Simulation summary

[r²SCAN+rVV10] monoclinic C₂H₄K₂N₂O₅ in P2₁/c: B/G = 2.74, longitudinal sound velocity = 4.24 km s⁻¹, vt = 2.10 km s⁻¹, average sound velocity = 2.36 km s⁻¹, Debye temp. = 312 K, minimal lattice thermal conductivity (k_min) = 0.93 W/m·K
[DFT-r2SCAN] alpha-ThP₂O₇, (210) slab, half a layer of ThO termination above O: filled surface-state position with respect to the VB maximum = 1.29 eV, energy separation of unfilled surface states below the conduction-band bottom = 2.31 eV, azimuthally averaged tensile surface stress = 1.0 N/m
[r²SCAN-L] ZrNbC in P-3m1: volume per atom = 15.6 Å^3/atom
[DFT-r2SCAN] tetragonal Al₄AgLa₂Si₃ in P4̄m2: La 5d projected DOS at the Fermi level (states/eV per La atom) = 0.60, La 4f projected DOS at the Fermi level (states/eV per La atom) = 0.14, Ag 4d projected DOS at the Fermi level (states/eV per Ag atom) = 0.059, Al 3p projected DOS at the Fermi level (states/eV per Al atom) = 0.20, Si 3p projected DOS at the Fermi level (states/eV per Si atom) = 0.16
[r²SCAN+rVV10] monoclinic CrInTe₄ in C2/m: magnetization M = 0.00 Bohr magnetons per atom
[DFT-r2SCAN] orthorhombic In₅ZnY₆ in Cmmm: interband imaginary permittivity ε″ at 3 eV = 12, interband imaginary permittivity ε″ at 5 eV = 5.6
[r²SCAN+rVV10] trigonal Ce₂Cs₂Se₃S in P3m1: E_above_hull = 2 meV/atom, crystal binding energy relative to isolated atoms = 4.73 eV per atom, volumetric mass density = 4.98 g/cm³
[DFT-r2SCAN] tetragonal ZrSrN₂ in P4/nmm: ab-plane effective electron mass = 0.25 m_0
[GAM] Cu2HgSnS4 in I-42m (remark: doubtful: so small a gap may close between the k-points): computed energy band gap = 0.07 eV [measured: band gap 0.9 eV (powder, diffuse reflectance)]
[mTASK] monoclinic CdSn₂GeSeSTe₂ in Pm, superlattice with 1/1 periodicity: density of states within about 0.4 eV of the Fermi energy = 0.116 states/eV per atom
[DFT-r2SCAN] orthorhombic Fe₂BaO₄ in Cmc2₁: volumetric mass density = 4.83 g/cm³, energy relative to competing phases = -45 meV/atom, crystal binding energy relative to isolated atoms = 5.43 eV per atom [measured: density 4.806 g/cm³ (orthorhombic, X-ray density, XRD Rietveld refinement)]
[r²SCAN+rVV10] indium arsenide (111)A (F4̄3m) with a tungsten mononitride (0001) (P6̄m2) overlayer: shortest interatomic distance across the interface = 2.50 Å, interface dipole (ID) = 1.16 eV